Calculated properties

When osmium trioxide difluoride (OsO₃F₂) (space group #14) is calculated with r²SCAN+rVV10, the average Bader volume of Os is 9.3 Å³, the average Bader volume of O is 13.9 Å³ and the average Bader volume of F is 12.6 Å³.
We ran r²SCAN+U on monoclinic tungsten dioxide and found that its computed minimum direct energy gap is 1.04 eV.
When half-Heusler TiPtSn is calculated with MACE-MPA-0 (machine-learned potential), the ΔH_f is -0.84 eV/atom.
When silver aluminium telluride (AgAlTe₂) (space group #122) (evaluated at temperature T = 300 K) is calculated with r²SCAN+rVV10, the percentage ratio of third-order to harmonic forces under classical thermal sampling is 22, the percentage contribution of four-phonon processes to the scattering of heat-carrying phonons is 26 and the percentage contribution of tunneling to thermal conductivity is 6.
When K₂(O₂)Cl₂ (space group #164) is calculated with r²SCAN+rVV10, the on-site magnetic moment m_O is 0.57 μB.
We ran r2SCAN meta-GGA on La₃IrAu (space group #63) and found that its free-carrier plasma frequency is 2.76 eV, its square root of the mean-square Fermi velocity is 3.20 ×10⁵ m/s, its ρ_0λ product is 22.5 ×10⁻¹⁶ Ω m², its minimum unscreened plasma frequency is 2.43 eV, its highest plasma frequency ω_p in any direction is 3.24 eV and its resistivity–mean free path product along the best axis is 16.8 ×10⁻¹⁶ Ω m².
When TaNbSi₂C₄ (space group #156) ((101̄0) plane strained biaxially by -1.5%) is calculated with DFT (PBEsol), the lowest q = 0 optical phonon frequency ν_opt (minus sign if imaginary) is 59.83 cm^-1.
We ran r2SCAN meta-GGA on BaCuTe₂O₇ (space group #40) and found that its total magnetic moment per atom is 0.00 μB per atom.
We ran r2SCAN meta-GGA on a neutral Zr vacancy defect (Vac_Zr) in Zr₆Rh₇Al₁₆ (space group #225) (Zr-rich) and found that its formation enthalpy is 3.35 eV.
We ran PET-MAD-S 1.6 (machine-learned potential) on hexagonal diamond silicon (space group #194) (+1% uniaxial deformation along [0001]) and found that its volume per atom is 20.4 A^3/atom. In experiments on unstrained Si (Fd-3m), the volume is 20.02 Å³/atom (300 K, diffraction).
We ran r2SCAN meta-GGA on MgIn₂Sn (space group #99) and found that its absorption cross section per particle volume (C_abs/V) for a small sphere immersed in water, 400 to 700 nm is 4.4 μm²/μm³ and its absorption cross section per particle volume (C_abs/V) for a small sphere immersed in water, 700 to 1350 nm is 1.3 μm²/μm³.
When Cs2KCuF6 (space group Fm-3m) is calculated with r2SCAN meta-GGA, the mean on-site interatomic force constant (IFC) for Cs is 37 N/m, the mean on-site interatomic force constant (IFC) for K is 59 N/m, the mean on-site interatomic force constant (IFC) for Cu is 393 N/m and the mean on-site interatomic force constant (IFC) for F is 92 N/m.